Calculated properties

[r²SCAN] Ag7BaZn5 [Imm2]: atomic volume = 18.2 Å3/atom
[r²SCAN] Ge2SiTi6 [P-62m]: atomic volume = 16.1 Å3/atom
[r2SCAN+SOC] NbW3 [Immm], at 2 GPa: atomic volume = 16.2 Å3/atom
[r²SCAN] In8Li2Ni [P4/mmm]: atomic volume = 21.8 Å3/atom
[r²SCAN] AuRu3Sc [Pmma]: atomic volume = 15.5 Å3/atom
[r²SCAN] AsCuO4Pb [P-1], -0.75% biaxial strain in the (001) plane: atomic volume = 15.2 Å3/atom
[r²SCAN] Au4Zr3 [I4/mmm]: atomic volume = 19.4 Å3/atom
[r²SCAN] Na3O2PS2 [Pbca]: atomic volume = 18.0 Å3/atom [observed: volume 18.17 Å³/atom (diffraction)]
[r²SCAN] S2SeZr2 [Immm]: atomic volume = 21.6 Å3/atom
[r²SCAN] ordered Cd0.2Zn0.8O [I-4m2]: atomic volume = 12.6 Å3/atom
[GGA-PBEsol] MgNbO6Sr2 [C2/m], +1.5% biaxial strain in the (001) plane: atomic volume = 12.9 Å3/atom
[LDA] Cu2GeS2Te [Imm2], at 12 GPa: atomic volume = 17.7 Å3/atom